ordered Ga₀.₅In₀.₅As (I4̄2d, #122) by DFT (PBEsol) → volume 25.3 Å³ per atom
NiCr₂GeO₆ (R3, #146) by r2SCAN meta-GGA → volume 9.6 Å³ per atom
rock-salt CaO by DFT (PBEsol) → arithmetic mean of the Voigt and Reuss shear moduli 80.10 GPa, VRH-averaged elastic modulus E 195.3 GPa, elastic modulus C11 230.0 GPa, elastic modulus C12 58.73 GPa, elastic modulus C44 76.60 GPa, frequency of the highest optical mode at Γ in the computed cell 385.9 cm⁻¹; vs lab value: shear modulus = 81.2 GPa (lime, 298 K, isotropic average), Young's modulus = 181 GPa (polycrystal, 273 K), C11 = 223 GPa (NaCl type, single crystal, 298 K), C12 = 60 GPa, C44 = 80.6 GPa (298 K, quoted from Dragoo and Spain)
ThMnCoGe₂ (P4/nmm, #129) by r2SCAN meta-GGA → crystal density 9.24 g/cc, cohesive energy (E_coh) 4.90 eV/atom, DOS at EF 0.519 per eV per atom
BaPbTi₂O₆ (P4mm, #99) by HSE06 hybrid DFT → theoretical electronic band gap 3.23 eV
alpha-Sn (Fd-3m), +1.5% biaxial strain in the (110) plane by DFT (PBEsol) → polycrystalline P-wave velocity 3.475 km s⁻¹, transverse acoustic velocity vT in polycrystalline form 1.968 km s⁻¹, elastic Debye temperature θD 197.9 K; vs lab value: unstrained Sn (I41/amd): longitudinal speed of sound = 3.32 km/s (298 K), transverse speed of sound = 1.67 km/s (293 K, isotropic solid); unstrained Sn (gray, Fd-3m): Debye temperature = 210 K
h-BN (P6₃/mmc, #194), gap: G0W0 by the Bethe-Salpeter equation (on r2SCAN's bands, from G0W0's gap) → theoretical lowest dipole-allowed excitonic transition energy (using the G_0W_0 gap) 5.32 eV
LaHoO₂Te (I4mm, #107), temperature: 300 by Boltzmann equation in PET-OMat, on a structure that the potential relaxed and DFT didn't → isotropic average of the lattice thermal conductivity κl at 300 K from MLP-based BTE calculations 6.71 W m⁻¹ K⁻¹, maximum directional lattice thermal conductivity κ_lat at T = 300 K (BTE with MLIP force constants) 8.80 W m⁻¹ K⁻¹, lowest directional lattice thermal conductivity at 300 K from the Boltzmann transport equation with a machine-learning interatomic potential 2.53 W m⁻¹ K⁻¹, max/min LTC anisotropy at 300 K (MLIP-BTE) 3.48, direction-averaged LTC in the isotopically pure limit at 300 K (MLP-based phonon BTE) 6.77 W m⁻¹ K⁻¹, mean relative phonon linewidth at 300 K (BTE, machine-learning potential) 1.7 %
Li₂HgSiTe₄ (I4̄, #82) by HSE06 hybrid DFT → theoretical electronic band gap 2.44 eV
ordered WSe₀.₅Te₁.₅ (Pm, #6), two-dimensional structure, thickness of 2 layers by optB88-vdW (remark: doubtful) → work function φ 4.92 eV
WO₂ (P6₃/mmc, #194), two-dimensional structure, thickness of 2 layers by rev-vdW-DF2 → cleavage energy 0.32 J/m2
Li₄Zn₅Si₃ (P6̄m2, #187) by r2SCAN+rVV10 → energy relative to competing phases 78 meV per atom, DOS at EF 0.19 per eV per atom
TaNbB₂O₈ (I4̄m2, #119) by HSE06 hybrid DFT → theoretical minimum direct energy gap 4.60 eV
rock-salt EuS by r2SCAN+rVV10 → ΔEf -2.49 eV/atom; vs lab value: formation enthalpy = -443.5 kJ/mol
Na₄Bi₂Te (I4/mmm, #139) by r2SCAN meta-GGA → energy width ΔE of the transparent range above the lowest plasmon resonance 0.12 eV, energy width of the hyperbolic regime 2.40 eV, C*ab 30, CIE L* 84, a* (+ red, − green) -9, b* 29
FeNi3H (Pm-3m) by r2SCAN meta-GGA → total magnetic moment per atom 0.98 μB/atom